Computed values

- Sc5TeSe5 (C2/m, no. 12): r²SCAN bulk modulus 69 GPa
- Hf2V3Ni (R-3m, no. 166): vdW-DF2 computed band gap 0.00 eV
- HgP2(0001) (P6_3/mmc, no. 194), outermost layer P, subsurface P, from the bulk band edges: HSE surface electron affinity 4.49 eV
- TiRuCl6 (P31m): r2SCAN+U+rVV10 energy above hull 0.0 meV/atom, density 3.24 g/cm³
- NiTeO3 (Pnma): HSE largest atomic moment 1.72 μB, magnetisation 0.00 T, lead of parallel spins over the best other order -21 meV per magnetic atom; vs expt.: ordered moment 1.88 μB (for Ni, along b, 2.5 K, neutron powder diffraction)
- NbB2 (P-3m1, no. 164): r2SCAN+D3(BJ) density of states within about 0.4 eV of the Fermi level 0.326 states/eV per atom
- W3Rh5 (Amm2), neutral W vacancy (site 2 of 3), 32-atom cell: GGA-PBEsol density of states within about 0.4 eV of the Fermi level 0.743 states/eV per atom
- NaErO2 (C2/c, no. 15): r²SCAN (remark: 4f levels left out) gap slope with pressure 82.6 meV/GPa, computed gap slope with log volume -8.53 eV, computed least direct gap slope with log volume -8.53 eV, hydrostatic bulk modulus 103 GPa
- Cu2AlBSe4 (I-4, no. 82), -1.5% uniaxial strain parallel to [001]: r²SCAN (remark: without LO-TO splitting) top optical phonon 541 cm-1
- BaGeIrO6 (P312, no. 149), T = 600 K: r²SCAN lattice thermal conductivity within one 100 nm grain (a) 2.8 W/(m K), lattice thermal conductivity within one 100 nm grain (b) 2.8 W/(m K), lattice thermal conductivity within one 100 nm grain (c) 1.4 W/(m K)
- TiZn3 (Pmmn, no. 59): r²SCAN volume 14.8 Å³/atom; vs expt.: TiZn3 (Pm-3m): volume 15.20 Å³/atom (diffraction)
- HgZnSe2 (Pna21), F on Se's site, site 4a at 0.07 0.61 0.65: r2SCAN+rVV10 with HSE06 band edges transition level above valence band (+1/-1) 0.92 eV, transition level below conduction band (+1/-1) 0.15 eV